Q: What does r2SCAN+D4 give for AlGeTe₃ [R3̄, no. 148]?
A: The CBM effective mass is 0.33 m₀.

Task: estimate the r2SCAN meta-GGA result for SrYb₃O₄ [Pm3̄m, no. 221].
Answer: V/N 14.5 A^3/atom

Q: What does DFT (PBE) give for Mg₂SSe [P3m1, no. 156] (external pressure of 2 GPa)?
A: The CBM effective mass is 0.24 m₀.

Task: estimate the r2SCAN with the coupling to phonons result for Li₂AlB₂ [R3̄m, no. 166].
Answer: electronic heat capacity coefficient γel (r2SCAN functional) 5.02 mJ/(mol K²)

Q: What does RPBE give for a two-dimensional crystal of TaRhS₄?
A: The electron affinity (EA) is 5.33 eV.

Task: estimate the r2SCAN+rVV10 result for Cs₂AgVS₄ [Fddd, no. 70].
Answer: total magnetic moment per atom 0.00 Bohr magnetons per atom

Task: estimate the DFT (PBEsol) result for w-BN [P63mc].
Answer: V/N 5.9 A^3/atom
In experiments on BN (F-43m), the volume is 5.91 Å³/atom (diffraction).

Task: estimate the GW (G0W0 from PBE) result for AgAlS₂ (silver thioaluminate) [P3m1, no. 156] (+1.5% strain applied along the [0001] axis).
Answer: calculated minimum direct band gap 2.733 eV
Experiment gives unstrained AgAlS2 (I-42d) a band gap of 3.13 eV (single crystal, room-temperature gap).

Task: estimate the r2SCAN meta-GGA result for La2BiI [R-3m].
Answer: calculated band-gap energy 0.00 eV

Q: What does r2SCAN meta-GGA give for TaVRe2 [Fm-3m]?
A: The G-modulus is 148 GPa and the Young's modulus of elasticity is 381 GPa.

Task: estimate the HSE06 hybrid DFT result for HgP₂N₄ [I4̄, no. 82].
Answer: calculated Eg (direct) 4.50 eV

Q: What does DFT (PBEsol) give for Cu₂PdH₂ [I4/mmm, no. 139]?
A: The B0 is 159 GPa.

Q: What does DFT (PBE) give for alpha-elemental tin [Fd3̄m, no. 227] (-3% (001) biaxial strain)?
A: The V/N is 35.7 A^3/atom.
In the lab, unstrained Sn (Fd-3m) shows a volume of 34.19 Å³/atom (diffraction).

Q: What does a learned potential, harmonic, on a structure that the potential relaxed and DFT didn't give for TiSiAs [P4/nmm]?
A: The frequency of the softest zone-centre optic mode with a machine-learning interatomic potential (negative when imaginary) is 121 cm⁻¹, the highest Γ-point phonon frequency without LO-TO splitting (machine-learning potential) is 393 cm⁻¹, the MLIP-predicted frequency of the softest cell-doubling mode (negative for an unstable mode) is 77 cm⁻¹, the largest imaginary phonon frequency from a machine-learning potential (given as negative, 0 if none) is 0 cm⁻¹, the maximum phonon frequency (machine-learning potential) is 436 cm⁻¹ and the mean phonon frequency ⟨ω⟩ (MLIP) is 238 cm⁻¹.

Q: What does r2SCAN meta-GGA give for HfTiSi₂ [Amm2, no. 38]?
A: The calculated band-gap energy is 0.00 eV.

Task: estimate the r2SCAN+rVV10 result for CdGeSe₃ [I4̄2d, no. 122].
Answer: V/N 27.4 A^3/atom

Task: estimate the r2SCAN meta-GGA result for NiAl (nickel monoaluminide) [P4/mmm, no. 123] (constrained to the NiZn lattice).
Answer: total magnetic moment per atom 0.00 Bohr magnetons per atom

Q: What does r2SCAN+rVV10 give for HfAs₂O₆F₂ [P3̄, no. 147] (spin polarization neglected)?
A: The density is 4.62 g/cm3 and the cohesive energy is 5.13 eV/atom.

Q: What does EAM (force field) give for CoAl₃ [P4/mmm, no. 123]?
A: The B0 is 87 GPa.

Task: estimate the r2SCAN meta-GGA result for Li3BAs2Se8 [I-4].
Answer: calculated band-gap energy 0.90 eV

Q: What does r2SCAN meta-GGA give for CaTi2N3 [Immm]?
A: The plasma energy ħω_p (r2SCAN) is 2.90 eV, the ρ(300 K) for 8 nm × 8 nm wire from r2SCAN is 52.4 μΩ-cm, the Ziman resistivity ρe-ph at T = 77 K (r²SCAN) is 2.72 μΩ-cm, the temperature coefficient of the phonon-limited resistivity at 300 K in r2SCAN is 0.487 % per K, the τ_Drude(300 K) is 12.0 fs and the r2SCAN electrical resistivity anisotropy ratio (max/min) is 2.63.

Task: estimate the MEAM (force field) result for CsCl-type MgY (+0.8% strain applied along the [110] axis) (remark: without LO-TO splitting).
Answer: highest Γ-point phonon frequency 160 cm⁻¹

Q: What does r2SCAN meta-GGA give for CsRbPb₂F₆ [Pmc2₁, no. 26]?
A: The calculated Eg (direct) is 4.17 eV.

Task: estimate the r2SCAN, of the electrons alone result for NaLaOS [P4/nmm, no. 129].
Answer: double refraction 0.101 and refractive index 2.127